First-principles data

Nb7Si (#139) by AM05 → computed VBM–CBM gap 0.0 eV
6H-perovskite Ba3NdO9Ru2 (#194), ruthenium-99 Mössbauer spectra by DFT-r2SCAN → chemical isomer shift of Ru relative to ruthenium metal -0.06 mm/s, Ru Mössbauer quadrupole coupling constant e²qQ -0.77 mm/s, Ru-site V_zz -9.94 ×10²¹ V/m², η_Q(Ru) 0.08
CrInTe4 (#10) by DFT-PBEsol → V/N 27 Å^3/atom
Ce3Cs3S8Sn (#166) by r2SCAN+rVV10 → absolute local spin moment on Ce including SOC 0.81 μB, total spin mag. moment incl. SO coupling 2.70 μB per formula unit
CHLiO2 (#15) by r2SCAN+rVV10 shifted to the HSE06 gap → refractive index n at 37° from [100] (λ = 589 nm) 1.46, refractive index at 589 nm for light polarized along b 1.47, refractive index at 589 nm at 47° to the c axis 1.50
CuV2O6 (P-1) by r2SCAN+U (remark: the magnetic order is undecided) → site magnetic moment (max.) 0.65 μB, μ_0M 0.00 T, magnetic energy difference ΔE = E_other − E_FM (lowest-energy other order) 0.0 meV per magnetic atom; vs observed: ordered moment = 0.7 μB (triclinic, for Cu, 0 K, powder neutron diffraction with NMR extrapolation)
Ge3Mn2O8 (#12) by r2SCAN+U → Mn-site V_zz -2.84 ×10²¹ V/m², η_Q(Mn) 0.07, Mn quadrupolar coupling constant C_Q (absolute value) 22.7 MHz, highest Mn NQR frequency 6.80 MHz
KGdTe4 (P4/nbm), at 300 K by r2SCAN+rVV10 → a-axis lattice thermal conductivity of a single 100 nm grain 1.4 W/m·K, lattice thermal conductivity along the b axis within a single 100 nm grain 1.4 W/m·K, phonon thermal conductivity in the c direction inside one 100 nm grain 0.45 W/m·K